GaAl<sub>2</sub>N<sub>2</sub>As (space group I-4m2); PET-OMAD-S (machine-learned potential); C<sub>44</sub>: 82.30 GPa; VRH Poisson's ratio: 0.317; Vickers hardness predicted by an empirical model: 8.137 GPa; polycrystalline longitudinal sound velocity: 6.730 km/s; aggregate shear-wave velocity V<sub>S</sub>: 3.483 km/s; Θ<sub>D</sub> (elastic): 480.3 K
SrThB<sub>4</sub>C<sub>4</sub> (space group P4/m), no spin; r²SCAN; E<sub>f</sub>: -0.42 eV per atom
diamond (C), -0.8% uniaxial strain along [001]; GGA-PBEsol; volume: 5.6 Å³ per atom [expt.: unstrained C (Fd-3m): volume = 5.67 Å³/atom (diffraction)]
LaRuP (space group Pnma); BEEF-vdW; density: 7.16 g/cm³; electronic DOS g(E<sub>F</sub>): 0.69 per eV per atom
LiTi<sub>2</sub>Co (space group Fm-3m); r²SCAN; density: 4.97 g/cm³; energy relative to competing phases: 214 meV atom⁻¹; cohesive energy (E<sub>coh</sub>): 3.91 eV per atom; electronic DOS g(E<sub>F</sub>): 0.57 per eV per atom
AlBP2 (space group P-4m2), -1% uniaxial strain along [100]; PBE0; calculated smallest direct gap: 2.176 eV
EuIr<sub>2</sub>BeSi (space group I4mm); GGA-PBE; density: 11.42 g/cm³; energy relative to competing phases: -18 meV atom⁻¹; cohesive energy (E<sub>coh</sub>): 5.74 eV per atom; electronic DOS g(E<sub>F</sub>): 0.62 per eV per atom
ordered W<sub>0.5</sub>Mo<sub>0.5</sub>S<sub>1.75</sub>Se<sub>0.25</sub> (space group Cm); GFN1-xTB (tight binding); calculated band gap: 1.47 eV